Computed values

1. cubic Laves phase ScNi₂: DFT-r2SCAN (remark: without LO-TO splitting) highest-frequency Γ mode without LO–TO splitting 328 1/cm
2. Nb₃Si₄C₇ in R3m: SevenNet-0 (machine-learned potential) (remark: without LO-TO splitting) highest-frequency Γ mode without LO–TO splitting 823 1/cm
3. HfV₃CN₂ in Imm2: DFT-PBEsol (remark: without LO-TO splitting) highest-frequency Γ mode without LO–TO splitting 794 1/cm
4. TiTa₂V₃N₆ in P3m1: DFT-PBEsol (remark: without LO-TO splitting) highest-frequency Γ mode without LO–TO splitting 663 1/cm
5. M-type GdTaO₄ in C2/c: DFT-r2SCAN (remark: without LO-TO splitting) highest-frequency Γ mode without LO–TO splitting 815 1/cm
6. RbIrS₂ in R3̄m: vdW-DF-cx (remark: without LO-TO splitting) highest-frequency Γ mode without LO–TO splitting 347 1/cm
7. MgZn₄S₃Se₂ in R3m: DFT-r2SCAN (remark: without LO-TO splitting) highest-frequency Γ mode without LO–TO splitting 385 1/cm
8. Fr3LuF6 in I4/m: DFT-r2SCAN (remark: without LO-TO splitting) highest-frequency Γ mode without LO–TO splitting 475 1/cm
9. ScRuP in P-62m: DFT-r2SCAN (remark: without LO-TO splitting) highest-frequency Γ mode without LO–TO splitting 373 1/cm
10. Sc₂Au₄ZnGa in R3̄m: PET-OMat-S (machine-learned potential) (remark: without LO-TO splitting) highest-frequency Γ mode without LO–TO splitting 211 1/cm
11. cubic ScF₃: DFT-r2SCAN (remark: without LO-TO splitting) highest-frequency Γ mode without LO–TO splitting 468 1/cm [measured: highest zone-centre phonon = 520 cm⁻¹ (powder, infrared absorption band)]
12. Au₂N₂C₂SO in Pm, under biaxial strain of +3% in the (001) plane: PET-OMat-S+D3(BJ) (machine-learned potential) (remark: without LO-TO splitting) highest-frequency Γ mode without LO–TO splitting 2225 1/cm